Computed values

Crystal; Symmetry; System; Functional; Remark; Result; experiment
alpha-V2O5; #59; T/K = 300; r2SCAN+rVV10; -; "median heat-carrier speed in the most thermally conductive direction 3.1 km/s; median lifetime of heat-carrying phonons along the direction of highest thermal conductivity 4.6 ps"; -
BaSe2(20-1) surface; #15; terminated by Se over Ba; r2SCAN+rVV10; -; vertical relaxation of surface selenium (negative towards the centre of the slab) -0.41 angstrom; -
C18H10Br2Cl4N2; #14; -; r2SCAN+rVV10; -; "convex hull distance ΔE_hull 298 meV per atom; cohesive energy 5.01 eV atom⁻¹; D_calc 2.03 g/cm3"; -
TiNiPt6(112) surface; #123; -; r2SCAN; -; WF 5.26 eV; -
Ti4MoTe4; #87; -; r2SCAN+rVV10; -; enthalpy of formation -0.75 eV atom⁻¹; -
antiperovskite Fe3CuN; -; -; r2SCAN; -; "m(Fe) 2.51 Bohr magnetons; m(Cu) 0.07 Bohr magnetons; m(N) 0.04 Bohr magnetons"; -
rocksalt BaO; #225; uniaxially strained by +1.6% along [001]; HSE06; -; theoretical VBM–CBM gap 3.27 eV; unstrained BaO (NaCl structure, Fm-3m): band gap 3.98 eV (2 K, direct, at X)
NbSe2; #166; -; r2SCAN+rVV10; -; "abs. cross section per particle volume (small sphere in water, 400–700 nm) 19 μm²/μm³; abs. cross section per particle volume (small sphere in water, 700–1350 nm) 7.1 μm²/μm³"; -
Sb (0001)/BaF2 (110) (fluorite type) stack; -; -; r2SCAN+rVV10; this method failed a lab check: a work of adhesion's change between two substrates; "separation work 0.19 J/m²; min(W_sep, 2γ_metal) 0.19 J/m²; contact angle 112 °"; -
Pb2Si3C4Ge; #119; with the lattice vectors of Sn2Si3C4Ge; PBEsol; -; minimum optical phonon frequency ω_min at the Γ point (imaginary modes negative) 63.10 cm⁻¹; -
La12SnSi6; #204; -; r2SCAN; -; Fermi-level density of states g(EF) in the presence of SOC 0.58 per eV per atom; -
senarmontite (Sb2O3); -; -; diffusion Monte Carlo on cohesion (with LDA's fixed nodes, against r2SCAN+rVV10); -; ΔE_coh (DMC − DFT) -0.14 eV atom⁻¹; -
enargite Cu3AsS4; -; T/K = 300; r2SCAN; -; "lattice component of thermal conductivity (κl) 4.7 W m⁻¹ K⁻¹; lattice thermal conductivity without isotope scattering 4.7 W m⁻¹ K⁻¹; polycrystalline lattice thermal conductivity (100 nm grain size) 2.4 W m⁻¹ K⁻¹; lattice thermal diffusivity αL 2.2 mm²/s; CV/V 2.09 MJ/(m³ K); heat-capacity-weighted relative anharmonic linewidth (% of phonon frequency) 3.5"; thermal conductivity 3.02 W/(m K) (enargite)
YWN3; #40; negative charge carriers (e⁻); r2SCAN+SOC; -; "900 K Seebeck coefficient when doped to 1e+18 carriers per cubic centimeter -651 μV K⁻¹; 900 K Seebeck coefficient when doped to 1e+19 carriers per cubic centimeter -453 μV K⁻¹; 900 K Seebeck coefficient when doped to 1e+20 carriers per cubic centimeter -255 μV K⁻¹; 900 K Seebeck coefficient when doped to 1e+21 carriers per cubic centimeter -75 μV K⁻¹"; -
Na4Sn3GeP4; #156; -; r2SCAN+rVV10; -; enthalpy of formation -0.37 eV atom⁻¹; -
Ba3Sb4; Fdd2; (130) surface, ending in 0.5 Ba (out of 3 Ba) over half a plane of Sb, half a plane of Sb and Sb, from the bulk band edges; r2SCAN+rVV10; -; surface ionization potential 3.77 eV; -
theta-Al2O3; C2/m; -; PBEsol; without LO-TO splitting; maximum zone-center phonon frequency (no LO-TO splitting) 816 cm⁻¹; Al2O3 (corundum, R-3c): highest zone-centre phonon 751 cm⁻¹ (ceramic, Raman backscattering)
W2Ni3Ir4; #12; -; r2SCAN; -; "Fermi-level density of states g(EF) in the presence of SOC 0.91 per eV per atom; cohesive energy per atom with spin-orbit coupling (SOC) 6.25 eV atom⁻¹"; -
HfTaSi3C5; #8; -; SevenNet-l3i5 (machine-learned potential); -; "polycrystalline shear modulus in the Voigt-Reuss-Hill approximation 60.17 GPa; aggregate Young's modulus Y (VRH) 161.3 GPa; Poisson's ratio (Voigt–Reuss–Hill average) 0.340; longitudinal wave velocity of the polycrystalline aggregate 6.016 km/s; vt (polycrystal) 2.960 km/s; Debye characteristic temperature from elastic data 430.1 K"; -
C15H16BrNO5; #2; -; r2SCAN+SOC; -; band gap Eg including spin-orbit coupling (r2SCAN) 2.50 eV; -
Ti2NbHfSi4; #47; -; LDA; -; electronic density of states near the Fermi level (within about 0.2 eV) 0.546 states/eV per atom; -
TaWFe2Co8; #115; -; PBEsol; -; V/N 11.4 Å^3/atom; -
Ge2TeSe; Pmc21; -; r2SCAN+rVV10 and r2SCAN; -; "maximum thickness-shear electromechanical coupling coefficient k² 49.5 %; maximum e31,f of a clamped film 6.11 C/m²; largest energy harvesting figure of merit e31,f²/ε 21.1 GPa"; -
PrB4; #127; -; r2SCAN; -; "⟨V_Bader⟩(Pr) 18.1 Å^3; ⟨V_Bader⟩(B) 9.2 Å^3"; -
YMgScSe4; Imma; -; r2SCAN+rVV10; -; electron effective mass 0.51 m0; -
Hf2Ga3; Cmcm; -; r2SCAN; -; enthalpy of formation -0.47 eV atom⁻¹; -
C34H42Cl2N2; #2; -; r2SCAN+rVV10; -; enthalpy of formation -0.10 eV atom⁻¹; -
RbCO2N4; #15; -; r2SCAN+SOC; -; "spin splitting ΔEVB 0.00 meV; valence-band linear Rashba/Dresselhaus spin-splitting coefficient 0.00 eV Å; magnitude of the conduction-band spin splitting 0.00 meV; SOC-induced spin-splitting parameter α (conduction band) 0.00 eV Å"; -
AgGaSiSe4; I-4; N on Se's site; DD-RSH-CAM; -; "charge-state transition level (0/-) referenced to the VBM 0.54 eV; charge-state transition level (0/-) under the CBM 2.56 eV"; -
Cd4Te2SeS; #121; -; HSE06+SOC; -; "thermoelectric power of the undoped crystal parallel to the a axis at 600 K -619 μV K⁻¹; thermoelectric power of the undoped crystal parallel to the a axis at 900 K -423 μV K⁻¹; intrinsic c-axis thermopower at 600 K -787 μV K⁻¹; intrinsic c-axis thermopower at 900 K -527 μV K⁻¹"; -
Ca3Mn2O7; Cmc21; Al substituting for Mn, 25% Al; TASK; not the ground state; "theoretical largest Eg near the Fermi energy 0.358 eV; theoretical HOMO-LUMO gap 0.000 eV"; undoped Ca3Mn2O7 (Cmc21): band gap 1.29 eV (polycrystal, 295 K, diffuse reflectance)
TiNbI6; #12; -; r2SCAN+U+rVV10; -; "number of 3d electrons per titanium atom in filled states 2.6; centre of gravity of the occupied Ti 3d states with respect to the top of the valence band -2.57 eV; number of 4d electrons per niobium atom in filled states 4.0; centre of gravity of the occupied Nb 4d states with respect to the top of the valence band -2.72 eV; number of 5p electrons per iodine atom in filled states 5.2; centre of gravity of the occupied I 5p states with respect to the top of the valence band -3.06 eV"; -